C14H12N4O3S in P2_1 was studied in HSE06, where its calculated direct gap Eg^dir equals 2.96 eV and its calculated band gap including spin-orbit coupling equals 2.94 eV. Tl2AgScCl6 in I4/m was studied in HSE06, where its calculated direct gap Eg^dir equals 4.55 eV, its calculated band gap including spin-orbit coupling equals 4.31 eV and its calculated minimum direct band gap with spin-orbit coupling equals 4.44 eV. Within HSE06, K2B12F12·2H2O in P21/c is found to have a calculated direct gap Eg^dir of 4.02 eV and a calculated band gap including spin-orbit coupling of 4.00 eV. N2 O3 Zr3 in Cm was studied in GW (G0W0@r2SCAN), where its calculated direct gap Eg^dir equals 4.40 eV, its renormalisation factor Z at the valence-band maximum equals 0.77, its renormalisation factor Z at the conduction-band minimum equals 0.80, its calculated band gap including spin-orbit coupling equals 4.15 eV and its calculated minimum direct band gap with spin-orbit coupling equals 4.40 eV. Within HSE06, Cs2 N1 O3 Sc1 Ti1 in P2_1/m is found to have a calculated direct gap Eg^dir of 3.52 eV. Within HSE06, O4 Se1 Te1 in Pnma is found to have a calculated direct gap Eg^dir of 4.54 eV, a calculated band gap including spin-orbit coupling of 4.41 eV, a theoretical density of 4.52 g cm⁻³ and a decomposition energy (negative if stable) of 13 meV per atom. Experiment gives O4 Se1 Te1 (Cc) a density of 4.927 g/cm³ (X-ray diffraction). γ-Si3N4 (structure from r2SCAN relaxation) was studied in DD-r2SCANH, where its calculated direct gap Eg^dir equals 5.58 eV. In the lab, Si3N4 (Fd-3m) shows a band gap of 4.8 eV (cubic spinel, powder, soft X-ray absorption and emission spectroscopy). Within r2SCAN, the terbium rhodium oxide TbRhO3 in Pnma (remark: 4f levels left out) is found to have a calculated direct gap Eg^dir of 1.16 eV. Within r2SCAN+U+rVV10, Ga2CrCl8 in C2/m is found to have a calculated direct gap Eg^dir of 1.81 eV. sulvanite-type Cu3VTe4 was studied in HSE06, where its calculated direct gap Eg^dir equals 1.35 eV. Within r2SCAN+rVV10, C10H10Cl10Cu3N2 in P-1 is found to have a calculated direct gap Eg^dir of 1.20 eV. Cs3ZnMn2Cl9 in R3m was studied in HSE06, where its calculated direct gap Eg^dir equals 4.58 eV. aragonite-type PrBO3 was studied in HSE06 (remark: 4f levels left out), where its calculated direct gap Eg^dir equals 6.34 eV and its calculated band gap including spin-orbit coupling equals 6.33 eV. Within HSE06, Li3Cr2TiSe6 in C2/m is found to have a calculated direct gap Eg^dir of 1.56 eV. Within HSE06, the rubidium gallium fluoride Rb3GaF6 in P-1 is found to have a calculated direct gap Eg^dir of 8.31 eV and a calculated band gap including spin-orbit coupling of 8.17 eV. Be2 Ge1 N2 O1 in C2 was studied in r2SCAN, where its calculated direct gap Eg^dir equals 4.53 eV.